The element terbium has an ionization energy of 5.86 eV. The measured ionization energy of dysprosium is 5.94 eV. The ionization energy of the holmium atom is 6.02 eV. The measured ionization energy of erbium is 6.11 eV. The ionization energy of thulium is 6.18 eV. The element ytterbium has an ionization energy of 6.25 eV. Lutetium has an ionization energy of 5.43 eV. The element hafnium has an ionization energy of 6.83 eV. The ionization energy of tantalum is 7.55 eV. Tungsten's ionization energy is 7.86 eV.